Computed values

Ag2Hg3US6 (C2/m) was studied in r2SCAN+SOC, where its r²SCAN energy gap with spin-orbit interaction equals 0.23 eV. Within r2SCAN+SOC, Be1 Cl5 Rb3 (I4/mcm) is found to have a r²SCAN energy gap with spin-orbit interaction of 5.98 eV. I6 Na3 Y1 (C2) was studied in r2SCAN+SOC, where its r²SCAN energy gap with spin-orbit interaction equals 3.33 eV. C14H14CdN4S2 (P21/c) was studied in r2SCAN+SOC, where its r²SCAN energy gap with spin-orbit interaction equals 3.64 eV. Ac1 B2 F10 H1 (P21/m) was studied in r2SCAN+SOC, where its r²SCAN energy gap with spin-orbit interaction equals 8.69 eV. As measured, AlH3 (R-3c) has an optical gap of 3.72 eV (powder, UV-vis diffuse reflectance absorption edge). Within r2SCAN+SOC, AlH3 (Cmcm) is found to have a r²SCAN energy gap with spin-orbit interaction of 3.58 eV. Within r2SCAN+SOC, C16H14O10 (P-1) is found to have a r²SCAN energy gap with spin-orbit interaction of 2.69 eV. Within r2SCAN+SOC, Ba1 Br9 Cs3 Pb2 (P-3m1) is found to have a r²SCAN energy gap with spin-orbit interaction of 2.38 eV. Ag3 As1 F6 I2 (C2/m) was studied in r2SCAN+SOC, where its r²SCAN energy gap with spin-orbit interaction equals 2.08 eV. Cs3 Rb1 Sn2 Zn2 (Pm) was studied in r2SCAN+SOC, where its r²SCAN energy gap with spin-orbit interaction equals 0.77 eV. Within r2SCAN+SOC, Ca2 S3 Sr1 (P-3m1) is found to have a r²SCAN energy gap with spin-orbit interaction of 2.78 eV. F1 La1 O4 Te1 (C2/m) was studied in r2SCAN+SOC, where its r²SCAN energy gap with spin-orbit interaction equals 3.77 eV. Within r2SCAN+SOC, In1 O4 Rb2 Rh1 (P-3m1) is found to have a r²SCAN energy gap with spin-orbit interaction of 1.62 eV. Ga2AsS4 (P4/nnc) was studied in r2SCAN+SOC, where its r²SCAN energy gap with spin-orbit interaction equals 2.29 eV.